Within DFT (r2SCAN), Zr3InB4 [Pmmm] is found to have a formation energy from the elements of -0.81 eV atom⁻¹.
Within DFT (r2SCAN), BaPdIn4 [Cmcm] is found to have a formation energy from the elements of -0.56 eV atom⁻¹.
Within PBEsol+D3, monoclinic Sb$_{2}$TeSe$_{2}$ [C2/m, monoclinic] is found to have a formation energy from the elements of -0.22 eV atom⁻¹.
orthorhombic distrontium silicide [Pnma, orthorhombic] was studied in PET-OMAD-S (machine-learned potential), where its formation energy from the elements equals -0.40 eV atom⁻¹. As measured, it has a formation enthalpy of -119.1 kJ/mol (powder, 298 K, Knudsen effusion mass spectrometry and weight loss).
Within DFT-PBEsol, triclinic ordered TaSn$_{0.5}$Si$_{1.5}$C$_{3}$ [P1, triclinic] is found to have a formation energy from the elements of 0.56 eV atom⁻¹.
monoclinic ZnGa$_{3}$Sn [P2$_{1}$/m, monoclinic] was studied in DFT (r2SCAN), where its formation energy from the elements equals 0.10 eV atom⁻¹.
tetragonal Sr$_{2}$Pt$_{3}$AuSn$_{4}$ [P$\bar{4}$m2, tetragonal] was studied in DFT (r2SCAN), where its formation energy from the elements equals -0.79 eV atom⁻¹.
Ca2TiSiO6 [Fm-3m] was studied in DFT (r2SCAN), where its formation energy from the elements equals -3.28 eV atom⁻¹.
Within DFT (r2SCAN), Cs6PtGa4S10 [P-1] is found to have a formation energy from the elements of -1.22 eV atom⁻¹.
Within DFT (r2SCAN), orthorhombic YCu$_{6}$In$_{6}$ [Immm, orthorhombic] is found to have a formation energy from the elements of -0.19 eV atom⁻¹.
B2 plutonium monotelluride was studied in mBEEF, where its formation energy from the elements equals -1.28 eV atom⁻¹.
monoclinic NaPaI$_{4}$ [C2/m, monoclinic] was studied in r2SCAN+rVV10, where its formation energy from the elements equals -1.19 eV atom⁻¹.
Within DFT (r2SCAN), monoclinic Ca$_{2}$PtAg [P2$_{1}$/m, monoclinic] is found to have a formation energy from the elements of -0.68 eV atom⁻¹.
orthorhombic CrNi$_{5}$Pt$_{6}$ [Immm, orthorhombic] was studied in DFT (r2SCAN), where its formation energy from the elements equals -0.18 eV atom⁻¹.
Within hybrid DFT (HSE06), monoclinic C$_{6}$H$_{8}$Cl$_{2}$N$_{2}$Pt [P2/c, monoclinic] (remark: doubtful: it includes the strain energy of another functional's geometry) is found to have a formation energy from the elements of -0.25 eV atom⁻¹.
cubic Rb$_{2}$AgRhF$_{6}$ [Fm$\bar{3}$m, cubic] was studied in r2SCAN+D3(BJ), where its formation energy from the elements equals -2.27 eV atom⁻¹.
Within r2SCAN+U, CaMnO3 [Cmcm] is found to have a formation energy from the elements of -2.51 eV atom⁻¹. When CaMnO3 (Pnma) is measured, the formation enthalpy is -1238 kJ/mol (powder).
Within DFT (r2SCAN), Ti5Ni2Ge [I4/mcm] is found to have a formation energy from the elements of -0.39 eV atom⁻¹.
Within DFT (r2SCAN), monoclinic HfZrFe [C2/m, monoclinic] is found to have a formation energy from the elements of 0.01 eV atom⁻¹.
Within DFT (r2SCAN), rhombohedral YAuO$_{2}$ [R$\bar{3}$m, rhombohedral] is found to have a formation energy from the elements of -2.44 eV atom⁻¹.
tetragonal Hf$_{2}$FeCoAl$_{8}$ [I4/mmm, tetragonal] was studied in hybrid DFT (HSE06), where its formation energy from the elements equals -0.26 eV atom⁻¹.
tetragonal MgV$_{2}$Rh$_{3}$ [P4/mmm, tetragonal] was studied in optB88-vdW (remark: doubtful: it includes the strain energy of another functional's geometry), where its formation energy from the elements equals -0.43 eV atom⁻¹.
tetragonal BaNiSn$_{3}$ [I4mm, tetragonal] was studied in DFT (r2SCAN), where its formation energy from the elements equals -0.49 eV atom⁻¹.
spinel cobalt rhodite was studied in hybrid DFT (HSE06), where its formation energy from the elements equals -1.15 eV atom⁻¹.